Within MS2, filled skutterudite PrRu4P12 is found to have a G (polycrystalline average) of 108 GPa, an isotropic Young's modulus of 269 GPa, an isotropic Poisson's ratio of 0.247, a single-crystal elastic constant C11 of 314 GPa, a single-crystal elastic constant C12 of 108 GPa and a single-crystal elastic constant C13 of 108 GPa. Within PBE0, O$_{4}$TbV (space group I4$_{1}$/amd, tetragonal) is found to have a G (polycrystalline average) of 53.4 GPa, an isotropic Young's modulus of 142 GPa, an isotropic Poisson's ratio of 0.330, a single-crystal elastic constant C11 of 250 GPa, a single-crystal elastic constant C12 of 45.7 GPa and a single-crystal elastic constant C13 of 88.2 GPa. In experiments on it, the C11 is 240 GPa and the C12 is 55 GPa. δ-AlHO$_{2}$ (space group Pmn2$_{1}$, orthorhombic) was studied in vdW-DF-cx, where its G (polycrystalline average) equals 146 GPa, its isotropic Young's modulus equals 341 GPa, its isotropic Poisson's ratio equals 0.170, its single-crystal elastic constant C11 equals 410 GPa, its single-crystal elastic constant C12 equals 71.7 GPa and its single-crystal elastic constant C13 equals 91.3 GPa. Measurements on it find a shear modulus of 145.2 GPa (single crystal, Brillouin scattering). Within r2SCANh, Bi12TiO20 (space group I23) is found to have a G (polycrystalline average) of 31.6 GPa, an isotropic Young's modulus of 81.3 GPa, an isotropic Poisson's ratio of 0.284, a single-crystal elastic constant C11 of 130 GPa, a single-crystal elastic constant C12 of 28.9 GPa and a single-crystal elastic constant C13 of 28.9 GPa. When it is measured, the C11 is 125 GPa (295 K) and the C12 is 26 GPa (295 K, piezoelectric resonance). bcc Ta was studied in revTPSS, where its G (polycrystalline average) equals 71.8 GPa, its isotropic Young's modulus equals 193 GPa, its isotropic Poisson's ratio equals 0.346, its single-crystal elastic constant C11 equals 284 GPa, its single-crystal elastic constant C12 equals 172 GPa and its single-crystal elastic constant C13 equals 172 GPa. As measured, it has a shear modulus of 69.2 GPa (bcc), a Young's modulus of 186 GPa (body-centered cubic, 298 K), a Poisson's ratio of 0.342 (bcc), a C11 of 266 GPa (single crystal, 298 K, ultrasonic pulse superposition) and a C12 of 157 GPa (cubic, single crystal, 298 K, adiabatic). Within DFT (LDA), xenotime O$_{4}$PTm is found to have a G (polycrystalline average) of 78.2 GPa, an isotropic Young's modulus of 205 GPa, an isotropic Poisson's ratio of 0.309, a single-crystal elastic constant C11 of 339 GPa, a single-crystal elastic constant C12 of 41.5 GPa and a single-crystal elastic constant C13 of 114 GPa. When it is measured, the Young's modulus is 162 GPa (polycrystal, 98% dense) and the Poisson's ratio is 0.303 (polycrystal, 98% dense). Within DFT-r2SCAN, rock-salt ClLi (space group Fm$\bar{3}$m, cubic) is found to have a G (polycrystalline average) of 24.2 GPa, an isotropic Young's modulus of 59.3 GPa, an isotropic Poisson's ratio of 0.225, a single-crystal elastic constant C11 of 63.3 GPa, a single-crystal elastic constant C12 of 22.2 GPa and a single-crystal elastic constant C13 of 22.2 GPa. Measurements on ClLi (Fm-3m) find a shear modulus of 19.23 GPa (rock salt, 295 K, Hill average of measured single-crystal constants, ultrasonic pulse), a Young's modulus of 47.97 GPa (NaCl structure, polycrystal, 298 K, Voigt-Reuss-Hill average of single-crystal constants, from single-crystal elastic constants), a Poisson's ratio of 0.248 (rock salt, 295 K, Hill average of single-crystal constants, ultrasonic pulse), a C11 of 49.27 GPa (single crystal, 295 K) and a C12 of 22.8 GPa (NaCl structure, single crystal, 298 K, adiabatic, ultrasonic). srebrodolskite (Ca$_{2}$Fe$_{2}$O$_{5}$) was studied in rev-vdW-DF2, where its G (polycrystalline average) equals 49.8 GPa, its isotropic Young's modulus equals 132 GPa, its isotropic Poisson's ratio equals 0.326, its single-crystal elastic constant C11 equals 185 GPa, its single-crystal elastic constant C12 equals 92.9 GPa and its single-crystal elastic constant C13 equals 89.9 GPa. Within r2SCAN+D3, NNaO$_{2}$ (space group Imm2, orthorhombic) is found to have a G (polycrystalline average) of 13.3 GPa, an isotropic Young's modulus of 35.1 GPa, an isotropic Poisson's ratio of 0.321, a single-crystal elastic constant C11 of 40.4 GPa, a single-crystal elastic constant C12 of 27.9 GPa and a single-crystal elastic constant C13 of 11.6 GPa. scheelite-type BaO$_{4}$W was studied in PBE+D3, where its G (polycrystalline average) equals 25.3 GPa, its isotropic Young's modulus equals 66.6 GPa, its isotropic Poisson's ratio equals 0.315, its single-crystal elastic constant C11 equals 94.3 GPa, its single-crystal elastic constant C12 equals 53.2 GPa and its single-crystal elastic constant C13 equals 41.8 GPa. Within DFT (LDA), rhombohedral Bi is found to have a G (polycrystalline average) of 19.8 GPa, an isotropic Young's modulus of 51.6 GPa, an isotropic Poisson's ratio of 0.302, a single-crystal elastic constant C11 of 88.7 GPa, a single-crystal elastic constant C12 of 27.9 GPa and a single-crystal elastic constant C13 of 30.7 GPa. When Bi (R-3m) is measured, the shear modulus is 12.75 GPa (A7, 298 K), the Young's modulus is 31.7 GPa (298 K), the Poisson's ratio is 0.33 (polycrystal, 295 K), the C11 is 63.7 GPa (single crystal, 295 K), the C12 is 24.5 GPa (α-As type) and the C13 is 24.5 GPa (301 K). H$_{4}$Mg$_{10}$O$_{18}$Si$_{3}$ (space group Pnn2, orthorhombic) was studied in B3LYP, where its G (polycrystalline average) equals 93.1 GPa, its isotropic Young's modulus equals 230 GPa, its isotropic Poisson's ratio equals 0.235, its single-crystal elastic constant C11 equals 268 GPa, its single-crystal elastic constant C12 equals 62.5 GPa and its single-crystal elastic constant C13 equals 94.6 GPa. Experiment gives H4Mg10O18Si3 (superhydrous B, Pnnm) a shear modulus of 96.99 GPa (Hill average of single-crystal elastic constants) and a Poisson's ratio of 0.24 (Hill average of single-crystal elastic constants). γ-CuI (space group F$\bar{4}$3m, cubic) was studied in vdW-DF2, where its G (polycrystalline average) equals 11.2 GPa, its isotropic Young's modulus equals 29.9 GPa, its isotropic Poisson's ratio equals 0.336, its single-crystal elastic constant C11 equals 38.8 GPa, its single-crystal elastic constant C12 equals 26.1 GPa and its single-crystal elastic constant C13 equals 26.1 GPa. Experiment gives it a C11 of 45.1 GPa (sphalerite) and a C12 of 30.7 GPa (sphalerite). spinel Fe$_{2}$MnO$_{4}$ was studied in r2SCANh, where its G (polycrystalline average) equals 66.6 GPa, its isotropic Young's modulus equals 178 GPa, its isotropic Poisson's ratio equals 0.334, its single-crystal elastic constant C11 equals 237 GPa, its single-crystal elastic constant C12 equals 149 GPa and its single-crystal elastic constant C13 equals 149 GPa. triclinic CuO$_{4}$W (space group P$\bar{1}$, triclinic) was studied in r2SCAN+rVV10, where its G (polycrystalline average) equals 61.1 GPa, its isotropic Young's modulus equals 159 GPa, its isotropic Poisson's ratio equals 0.301, its single-crystal elastic constant C11 equals 206 GPa, its single-crystal elastic constant C12 equals 118 GPa and its single-crystal elastic constant C13 equals 116 GPa. andradite (Ca$_{3}$Fe$_{2}$O$_{12}$Si$_{3}$) was studied in DFT-HSE06, where its G (polycrystalline average) equals 87.4 GPa, its isotropic Young's modulus equals 220 GPa, its isotropic Poisson's ratio equals 0.260, its single-crystal elastic constant C11 equals 281 GPa, its single-crystal elastic constant C12 equals 88.9 GPa and its single-crystal elastic constant C13 equals 88.9 GPa. Measurements on Ca3Fe2O12Si3 (Ia-3d) find a shear modulus of 90 GPa (andradite garnet), a C11 of 289 GPa (andradite, garnet, single crystal, 298 K, 96 mol% andradite) and a C12 of 92 GPa (andradite, garnet, single crystal, 298 K, 96 mol% andradite).